Mg5Pt3 [Cmmm] by PBEsol => elastic Debye temperature 255.8 K
LaIn2BiTe4 [P2/m], Cd at the Bi position (Cd_Bi), 1 out of 4 by r2SCAN => lattice constant a 7.933 Å, lattice constant b 4.552 Å, lattice constant c 8.198 Å, mean distance from the doped site to its 6 nearest neighbours 3.146 Å, change in volume per atom -2.555 %
Ga4GeSb2Te [I-42m] by r2SCAN+rVV10 => mean Bader basin volume (Ga) 20.2 Å³, mean Bader basin volume (Ge) 26.7 Å³, mean Bader basin volume (Sb) 35.9 Å³, mean Bader basin volume (Te) 39.2 Å³
a-Sb57Se43 by r2SCAN+rVV10 (remark: a learned potential made the glass) => harmonic heat capacity (500 K) 0.239 J/(g K), harmonic heat capacity (600 K) 0.239 J/(g K)
Y2RhCu3 [Fmmm] by r2SCAN => absorption of a small sphere in water (400 to 700 nm) 16 μm²/μm³, absorption of a small sphere in water (700 to 1350 nm) 6.0 μm²/μm³
La2Ti2O7 [P21], O vacancy, site 2a at 0.4 0.76 0.06 by r2SCAN with HSE06 band edges (remark: further charges may be stable) => transition level above valence band (+2/+1) 3.83 eV, transition level below conduction band (+2/+1) 0.65 eV, transition level above valence band (+1/0) 4.02 eV, transition level below conduction band (+1/0) 0.46 eV
Hf3Ge2 [P4/mbm] by r2SCAN => formation energy -0.8 eV/atom
Ba2GeS4 [P21/m], p-type conduction by r2SCAN + SOC => highest power factor over relaxation time (300 K) 12 ×10¹⁰ W/(m K² s), highest power factor over relaxation time (600 K) 25 ×10¹⁰ W/(m K² s), highest power factor over relaxation time (900 K) 34 ×10¹⁰ W/(m K² s)
Sr6ZrO8 [Fm-3m], V on Zr's site by r2SCAN with HSE06 band edges => unpaired electrons (charge +1) 0.00, unpaired electrons (charge 0) 1, unpaired electrons (charge -1) 2, unpaired electrons (charge -2) 3
ternary skutterudite Rh2Ge3Se3 [R-3], (11-20) facet, terminated by half a layer of Rh4Ge2Se2, with Ge2Se2 beneath, from the bulk band edges by HSE06 => surface electron affinity 3.7 eV
Pd12GaBi3 [P4/mmm] by r2SCAN => shear modulus 39.8 GPa, Young's modulus 109 GPa, Poisson ratio 0.38, density 12.4 g/cm³, hydrostatic bulk modulus 148 GPa, universal anisotropy index 0.26
Y5Ru2Au [Fmmm], Ag at the Au position (Ag_Au), 1 out of 4 by HSE06 => density of states within about 0.4 eV of the Fermi level 0.642 states/eV per atom
iron diboride (FeB2) [Pmmn] by HSE06 (remark: without LO-TO splitting) => highest zone-center phonon frequency 888 cm-1
La2NiIr [P21/m] by r2SCAN => electrons per atom (filled shells, Ir 5d) 8.0, band centre from the Fermi level (filled shells, Ir 5d) -2.58 eV
Hf3TaC4 [Pm-3m] by r2SCAN => volume 12 Å³/atom
Li2MgH4 [Pbam] by r2SCAN => mean Bader basin volume (Li) 3.6 Å³, mean Bader basin volume (Mg) 5.7 Å³, mean Bader basin volume (H) 13.2 Å³
CaHf3N4 [P63/mmc], (10-12) facet by r2SCAN => work function 2.9 eV
CeSc3Ru3 [R3m] by r2SCAN => colour CIELAB (L*) 79, colour CIELAB (a*) 1, colour CIELAB (b*) 1, colour CIELAB (C*) 1
K2ReCl2F4 [R-3] by r2SCAN => volume 20 Å³/atom
Cs4B9S9 [P-1] by HSE06 => theoretical least direct gap 4.15 eV, theoretical band gap with spin-orbit coupling 4.12 eV
Ba4PuRu3O12 [R-3m] by r2SCAN+U => plasma frequency 0.48 eV, rms Fermi velocity 1.09 ×10⁵ m/s, resistivity times mean free path 266 ×10⁻¹⁶ Ω m², lowest plasma frequency 0.35 eV, highest plasma frequency 0.67 eV, resistivity times mean free path along best axis 154 ×10⁻¹⁶ Ω m²
NbIr3Ga2 [P4/mmm], P = 5 GPa by PBEsol => density of states within about 0.2 eV of the Fermi level 0.277 states/eV per atom, elastic constant C13 223.4 GPa, elastic constant C33 410.4 GPa, elastic constant C44 138.0 GPa
Tl2NbO3F [I4mm] by BLYP (remark: doubtful: it includes the strain energy of another functional's geometry) => formation energy -2.1 eV/atom
Y4GeO8 [Pnma], (1 1 0) facet, O-terminated, with YO, O and 2 O beneath by r2SCAN => outer atoms move out from slab middle (O) -0.05 Å
La6Ag2Al [Immm] by r2SCAN => magnetisation 0.013 T, spin polarisation at Fermi level 2 %
BeZn3Te4 [I-42m], +1% biaxial strain in the (001) plane by PBEsol => energy relative to the unstrained cell 1.205 meV/atom, mean in-plane stress, positive in tension 0.726 GPa
Rb3GdSb2O6 [P-3m1] by r2SCAN => energy above hull 0.0 meV/atom, cohesive energy 4.50 eV/atom, density 5.08 g/cm³, formation energy with spin-orbit coupling -2.127 eV/atom
C9H10CuN6O [P-1] by r2SCAN+rVV10 => mean Bader basin volume (Cu) 10.6 Å³, mean Bader basin volume (C) 9.4 Å³, mean Bader basin volume (O) 15.8 Å³, mean Bader basin volume (N) 13.5 Å³, mean Bader basin volume (H) 6.3 Å³
Y2PdCuGa4 [Amm2] by r2SCAN => elastic constant (C44) 48.7 GPa, elastic constant (C55) 63.6 GPa, elastic constant (C66) 86.2 GPa
Ti5Al2C3 MAX phase by r2SCAN => thermal expansion at 300 K (a) 6.8 ppm/K, thermal expansion at 300 K (b) 6.8 ppm/K, thermal expansion at 300 K (c) 6.2 ppm/K
CoNi2PdGe4 [Pm] by PET-OMat-S (machine-learned potential) => volume 14 Å³/atom
BGO (BGO) by r2SCANh => electronic permittivity 3.97; vs expt.: electronic permittivity 4.335 (cubic eulytite, single crystal, 300 K, IR reflectivity)